crystal	symmetry	system	method	result	measured
PdNi4S8	F-43m	(001) surface, 9.4 Å film	PBEsol+DMFT	Sommerfeld coefficient 17.95 mJ/(mol K²)	-
Zn$_2$Pt$_3$La$_2$	No. 63	-	DFT (r2SCAN)	hull distance 0.0 meV atom⁻¹; cohesive energy of the solid 5.00 eV per atom; density of states at the Fermi level 0.54 per eV per atom; Sommerfeld constant without mass enhancement 8.89 mJ/(mol K²); calculated density 11.22 g cm⁻³; formation energy E$_f$ calculated with spin–orbit coupling (SOC) -0.985 eV per atom	-
AuAl in which palladium replaces 1 of 12 gold atoms	-	-	DFT (r2SCAN)	relative volume change upon formation from the pure elements 2.79 %; formation enthalpy ΔH$_f$ -0.443 eV/atom; energy above the convex hull of competing phases 0.0057 eV/atom	-
W$_3$V$_3$B$_4$	No. 38	-	DFT (r2SCAN)	hull distance 6 meV atom⁻¹; cohesive energy of the solid 6.91 eV per atom; density of states at the Fermi level 0.46 per eV per atom; Sommerfeld constant without mass enhancement 10.9 mJ/(mol K²); calculated density 11.75 g cm⁻³; formation energy E$_f$ calculated with spin–orbit coupling (SOC) -0.630 eV per atom	-
Ni$_5$Co$_6$Nb	No. 65	-	PBEsol+DMFT	Sommerfeld coefficient 153.0 mJ/(mol K²)	-
CuSrO$_2$	No. 123	lattice fixed to that of SrAgO$_2$	PBEsol+DMFT	Sommerfeld coefficient 1.964 mJ/(mol K²)	-
Bi2O2Se	I4/mmm	at 10 GPa	DFT (PBEsol)	lowest optical phonon frequency at Γ (imaginary shown as negative) 78.92 cm^-1; directionally averaged linear coefficient of thermal expansion (CTE) at room temperature 8.947 ppm/°C; linear thermal expansivity normal to the c-axis at room temperature 8.639 ppm/°C; c-axis coefficient of thermal expansion (CTE) at room temperature 9.562 ppm/°C; heat-capacity-weighted average of the mode Grüneisen parameters at room temperature 1.640; C$_p$ at room temperature 111.00 J/(mol K)	Bi2O2Se (I4/mmm) at ambient pressure: linear thermal expansion coefficient 28.2 10⁻⁶/K (along c, 298 to 398 K, X-ray diffraction)
Ag3ReI2Cl6	C2/m	-	r²SCAN+rVV10	hull distance 11 meV atom⁻¹; cohesive energy of the solid 3.01 eV per atom; density of states at the Fermi level 0.33 per eV per atom; Sommerfeld constant without mass enhancement 9.4 mJ/(mol K²); calculated density 5.27 g cm⁻³; formation energy E$_f$ calculated with spin–orbit coupling (SOC) -0.645 eV per atom	-
Re$_{24}$Mo$_5$	No. 217	-	DFT (r2SCAN)	hull distance 0.0 meV atom⁻¹; cohesive energy of the solid 7.24 eV per atom; density of states at the Fermi level 0.94 per eV per atom; Sommerfeld constant without mass enhancement 64.4 mJ/(mol K²); calculated density 18.71 g cm⁻³; formation energy E$_f$ calculated with spin–orbit coupling (SOC) -0.019 eV per atom	-
Pt$_4$Ca$_4$Si$_3$	No. 15	-	DFT (r2SCAN)	hull distance 0.0 meV atom⁻¹; cohesive energy of the solid 5.19 eV per atom; density of states at the Fermi level 0.25 per eV per atom; Sommerfeld constant without mass enhancement 6.5 mJ/(mol K²); calculated density 7.83 g cm⁻³; formation energy E$_f$ calculated with spin–orbit coupling (SOC) -1.075 eV per atom	-
SnAg$_2$Pd$_6$	No. 12	-	DFT (r2SCAN)	hull distance 30 meV atom⁻¹; cohesive energy of the solid 3.97 eV per atom; density of states at the Fermi level 0.36 per eV per atom; Sommerfeld constant without mass enhancement 7.56 mJ/(mol K²); calculated density 11.22 g cm⁻³; formation energy E$_f$ calculated with spin–orbit coupling (SOC) -0.230 eV per atom	-
Cu$_2$Pt$_5$Rh	No. 55	-	DFT (r2SCAN)	hull distance 17 meV atom⁻¹; cohesive energy of the solid 5.32 eV per atom; density of states at the Fermi level 0.69 per eV per atom; Sommerfeld constant without mass enhancement 13.12 mJ/(mol K²); calculated density 17.58 g cm⁻³; formation energy E$_f$ calculated with spin–orbit coupling (SOC) -0.102 eV per atom	-
Nb3Mo13	Pm-3m	-	DFT (r2SCAN)	hull distance 0.0 meV atom⁻¹; cohesive energy of the solid 5.85 eV per atom; density of states at the Fermi level 0.52 per eV per atom; Sommerfeld constant without mass enhancement 19.5 mJ/(mol K²); calculated density 9.90 g cm⁻³	-
Cu$_3$CaO$_4$	No. 65	-1% uniaxial strain parallel to [010]	PBEsol+DMFT	Sommerfeld coefficient 25.400 mJ/(mol K²)	-
Hf2Co2Ir2GaAl	P-4m2	-	DFT (r2SCAN)	hull distance 0.0 meV atom⁻¹; cohesive energy of the solid 6.14 eV per atom; density of states at the Fermi level 0.27 per eV per atom; Sommerfeld constant without mass enhancement 5.20 mJ/(mol K²); calculated density 13.37 g cm⁻³; formation energy E$_f$ calculated with spin–orbit coupling (SOC) -0.783 eV per atom	-
FeMn$_2$O$_3$	No. 63	-	self-consistent phonons (a learned potential corrected by r²SCAN+U, on DFT's structure as the potential relaxed it when warm)	dynamical stabilization temperature from SCPH with an r2SCAN+U-corrected potential 0.0 K; SCPH anharmonicity parameter σ at room temperature with an r2SCAN+U-corrected interatomic potential and no zero-point fluctuations 0.31; static frequency of the softest cell-doubling phonon at room temperature (SCPH, r2SCAN+U-corrected potential) 36 cm^-1; static ω(Γ) of the lowest optical branch (SCPH, 300 K, r2SCAN+U-corrected MLIP) 87 cm^-1; lowest static phonon frequency in the supercell at room temperature (SCPH, potential corrected to r2SCAN+U) 36 cm^-1; vibrational entropy at 300 K by SCPH in a potential corrected to r2SCAN+U 138.0 J/(mol K)	-
AlCuV	No. 129	-	DFT (r2SCAN)	hull distance 51 meV atom⁻¹; cohesive energy of the solid 4.27 eV per atom; density of states at the Fermi level 0.50 per eV per atom; Sommerfeld constant without mass enhancement 3.54 mJ/(mol K²); calculated density 5.92 g cm⁻³	-
NiY$_2$BaO$_5$	No. 71	-	r²SCAN+U	C$_v$(50 K) 35.1 J/(mol K); C$_v$(100 K) 90.9 J/(mol K); C$_v$(200 K) 158.4 J/(mol K); C$_v$(298 K) 187.2 J/(mol K); C$_v$(600 K) 213.3 J/(mol K); C$_v$(1000 K) 220.5 J/(mol K)	-
Sn$_3$Nb$_2$Ta$_4$C$_3$	No. 15	-	DFT (r2SCAN)	hull distance 90 meV atom⁻¹; cohesive energy of the solid 6.86 eV per atom; density of states at the Fermi level 0.36 per eV per atom; Sommerfeld constant without mass enhancement 10.3 mJ/(mol K²); calculated density 11.44 g cm⁻³; formation energy E$_f$ calculated with spin–orbit coupling (SOC) -0.422 eV per atom	-
Rh2Al9	P21/c	-	DFT (r2SCAN)	hull distance 0.0 meV atom⁻¹; cohesive energy of the solid 4.45 eV per atom; density of states at the Fermi level 0.20 per eV per atom; Sommerfeld constant without mass enhancement 5.2 mJ/(mol K²); calculated density 4.25 g cm⁻³	-
InAlCr2O6	R3	-	r²SCAN+U	vibrational contribution to the entropy at 50 K 4 J/(mol K); vibrational contribution to the entropy at 100 K 23 J/(mol K); vibrational contribution to the entropy at 200 K 83 J/(mol K); vibrational contribution to the entropy at 298 K 145 J/(mol K); vibrational contribution to the entropy at 600 K 289 J/(mol K); vibrational contribution to the entropy at 1000 K 409 J/(mol K)	-
FeNbB$_4$	No. 191	-	DFT (r2SCAN)	hull distance 121 meV atom⁻¹; cohesive energy of the solid 6.35 eV per atom; density of states at the Fermi level 0.28 per eV per atom; Sommerfeld constant without mass enhancement 4.02 mJ/(mol K²); calculated density 6.34 g cm⁻³	-
BaCaAg10	Pmmm	-	DFT (r2SCAN)	hull distance 2 meV atom⁻¹; cohesive energy of the solid 2.90 eV per atom; density of states at the Fermi level 0.36 per eV per atom; Sommerfeld constant without mass enhancement 10.2 mJ/(mol K²); calculated density 8.01 g cm⁻³	-
Au2TeS	Cm	-	r²SCAN+rVV10	hull distance 25 meV atom⁻¹; cohesive energy of the solid 3.36 eV per atom; density of states at the Fermi level 0.08 per eV per atom; Sommerfeld constant without mass enhancement 0.76 mJ/(mol K²); calculated density 9.52 g cm⁻³; formation energy E$_f$ calculated with spin–orbit coupling (SOC) -0.051 eV per atom	-
IrRhMg$_2$O$_6$	No. 146	-	DFT (r2SCAN)	C$_v$(50 K) 16 J/(mol K); C$_v$(100 K) 60 J/(mol K); C$_v$(200 K) 140 J/(mol K); C$_v$(298 K) 185 J/(mol K); C$_v$(600 K) 230 J/(mol K); C$_v$(1000 K) 242 J/(mol K)	-
Al$_4$Ag$_2$LaSi	No. 129	-	DFT (r2SCAN)	hull distance 0.0 meV atom⁻¹; cohesive energy of the solid 3.93 eV per atom; density of states at the Fermi level 0.23 per eV per atom; Sommerfeld constant without mass enhancement 4.40 mJ/(mol K²); calculated density 5.24 g cm⁻³	-
Y₄MnOSe₆	P6₃mc, no. 186	-	DFT (r2SCAN)	vibrational contribution to the entropy at 50 K 56 J/(mol K); vibrational contribution to the entropy at 100 K 163 J/(mol K); vibrational contribution to the entropy at 200 K 329 J/(mol K); vibrational contribution to the entropy at 298 K 438 J/(mol K); vibrational contribution to the entropy at 600 K 641 J/(mol K); vibrational contribution to the entropy at 1000 K 792 J/(mol K)	-
Hf3MnCo2	P-3m1	-	PBEsol+DMFT	Sommerfeld coefficient 17.202 mJ/(mol K²)	-
Sn$_2$Au$_5$Sr$_2$	No. 12	-	DFT (r2SCAN)	hull distance 111 meV atom⁻¹; cohesive energy of the solid 3.53 eV per atom; density of states at the Fermi level 0.39 per eV per atom; Sommerfeld constant without mass enhancement 8.37 mJ/(mol K²); calculated density 10.15 g cm⁻³; formation energy E$_f$ calculated with spin–orbit coupling (SOC) -0.502 eV per atom	-
ZnCu$_4$Ni$_4$	No. 139	-	DFT (r2SCAN)	hull distance 39 meV atom⁻¹; cohesive energy of the solid 3.98 eV per atom; density of states at the Fermi level 0.55 per eV per atom; Sommerfeld constant without mass enhancement 11.61 mJ/(mol K²); calculated density 9.23 g cm⁻³	-
GaIrNi$_3$	No. 14	-	DFT (r2SCAN)	hull distance 56 meV atom⁻¹; cohesive energy of the solid 4.95 eV per atom; density of states at the Fermi level 0.79 per eV per atom; Sommerfeld constant without mass enhancement 9.25 mJ/(mol K²); calculated density 12.17 g cm⁻³; formation energy E$_f$ calculated with spin–orbit coupling (SOC) -0.170 eV per atom	-
Mo$_2$C	No. 166	-	PBEsol+DMFT	Sommerfeld coefficient 4.134 mJ/(mol K²)	Mo2C (Pbcn): Sommerfeld coefficient 5.61 mJ/(mol K²) (at a low temperature, from the heat capacity, on a polycrystal)